Laboratory data

Mn2P2H7NO10 (P212121, Z = 4, diffraction) | experimental | cell volume 865 Å³, or 9.83 Å³ per atom
CeN (NaCl type, Fm-3m, 8 atoms per cell, 298 K) | experimental | cell volume 126.4 Å³, or 15.80 Å³ per atom
CaF2 (fluorite type, Fm-3m, Z = 4) | experimental | cell volume 163 Å³, or 13.59 Å³ per atom
BaEr2ZnO5 (Pnma, 36 atoms per cell, diffraction) | experimental | cell volume 489.9 Å³, or 13.61 Å³ per atom
Be3P2 (Ia-3, Z = 16) | experimental | cell volume 1046 Å³, or 13.07 Å³ per atom
Sr8Fe8O23 (I4/mmm, Z = 2, diffraction) | experimental | cell volume 919.5 Å³, or 11.79 Å³ per atom
BeCo (CsCl type, Pm-3m, Z = 1, 298 K) | experimental | cell volume 17.78 Å³, or 8.89 Å³ per atom
CuAlTe2 (chalcopyrite, I-42d, Z = 4) | experimental | cell volume 419 Å³, or 26.19 Å³ per atom
BaSe (cubic, Fm-3m, 8 atoms per cell) | experimental | cell volume 291.8 Å³, or 36.48 Å³ per atom
EuMo6Se8 (rhombohedral, R-3, 45 atoms per cell, hexagonal axes) | experimental | cell volume 939.9 Å³, or 20.89 Å³ per atom
N7H5 (P21/c, Z = 4, 150 K, diffraction) | experimental | cell volume 423.4 Å³, or 8.82 Å³ per atom
PbMoO4 (scheelite, I41/a, 24 atoms per cell, 300 K, powder x-ray diffraction) | experimental | cell volume 356.1 Å³, or 14.84 Å³ per atom
LiF (sodium chloride structure, Fm-3m, 8 atoms per cell, 298 K) | experimental | cell volume 64.96 Å³, or 8.12 Å³ per atom
Au (fcc, Fm-3m, 4 atoms per cell, 298 K) | experimental | cell volume 67.42 Å³, or 16.85 Å³ per atom
GaH8C5N2Cl3 (C2/c, Z = 8, 100 K, diffraction) | experimental | cell volume 1959 Å³, or 12.89 Å³ per atom
BaLuFeCuO5 (P4mm, Z = 1, powder XRD) | experimental | cell volume 113.7 Å³, or 12.64 Å³ per atom